{"formula": "C2H4AgN3S2", "sg": "No. 14", "xc": "r2SCAN+rVV10", "bulk modulus [GPa]": 18.4}
{"formula": "Ta2Si6C7Ge", "sg": "No. 160", "xc": "PET-OMAD-S (machine-learned potential)", "elastic tensor component C44 [GPa]": 56.65, "Hill-averaged Poisson ratio": 0.303, "polycrystalline longitudinal elastic wave velocity vl [km s⁻¹]": 7.026, "transverse sound velocity vt of the polycrystalline aggregate [km s⁻¹]": 3.734, "elastic Debye temperature θD [K]": 538.9}
{"formula": "La2NTeF", "sg": "No. 119", "xc": "r²SCAN", "average on-site force constant of La [N/m]": 156, "average on-site force constant of N [N/m]": 130, "average on-site force constant of Te [N/m]": 54, "average on-site force constant of F [N/m]": 118}
{"formula": "Ba2Ga2O5", "sg": "No. 12", "xc": "SevenNet-l3i5 (machine-learned potential)", "frequency of the lowest Γ-point optical mode (negative values denote imaginary frequencies) [cm^-1]": 68.75}
{"formula": "Na2HgSnI6", "sg": "No. 146", "xc": "r2SCAN+rVV10", "energy above the convex hull [meV atom⁻¹]": 41, "cohesive energy [eV atom⁻¹]": 2.32, "mass density [g/cm^3]": 4.81, "E_form (SOC) [eV atom⁻¹]": -0.792}
{"formula": "AuCuIn4", "sg": "P4/mmm", "xc": "r²SCAN", "formation energy [eV atom⁻¹]": -0.19}
{"formula": "Na3NdPm2Te6", "sg": "No. 12", "xc": "r2SCAN+rVV10 shifted to the HSE06 gap", "remark": "4f levels left out", "computed absorption edge offset above Eg [eV]": 0.98, "direct absorption onset at α = 10 μm⁻¹ [eV]": 2.75, "linear absorption coefficient (direct transitions, 589 nm) [per μm]": 0.00, "photovoltaic efficiency limit of a 0.5 μm film from direct optical transitions [%]": 5.3}
{"formula": "ZnIn2Se4", "sg": "No. 111", "case": "(001)-plane biaxial strain: +1%", "xc": "HSE", "mean atomic volume [Å3/atom]": 27.9, "measured": "unstrained ZnIn2Se4 (I-4): volume 26.60 Å³/atom (diffraction)"}
{"formula": "RbAu4In6", "sg": "No. 187", "xc": "r²SCAN", "unscreened Drude plasma energy [eV]": 5.20, "lowest of the three principal unscreened plasma energies [eV]": 4.49, "position of the lowest plasmon resonance [eV]": 10.16, "plasmonic FOM (−Re ε/Im ε) at 633 nm": 0.94, "fraction of incident sunlight absorbed by an opaque specimen [%]": 23, "visible light transmittance of a 10 nm film [%]": 24}
{"formula": "FeNi6Sb", "sg": "P-6m2", "xc": "r²SCAN", "magnitude of the Fe spin magnetic moment with spin-orbit coupling [μ_B]": 3.28, "magnitude of the Ni spin magnetic moment with spin-orbit coupling [μ_B]": 0.49, "net μ_spin (SOC) [μB per formula unit]": 5.84}
{"formula": "BiNiO3", "sg": "No. 146", "xc": "r2SCAN+U", "maximum ρλ over the transport axes [×10⁻¹⁶ Ω m²]": 112, "charge-current spin polarization Pj [%]": 100}
{"formula": "FrCm2F8", "sg": "No. 12", "xc": "r²SCAN", "Cm-site μ_spin magnitude (incl. SO coupling) [μ_B]": 5.82, "net μ_spin (SOC) [μB per formula unit]": 12.63}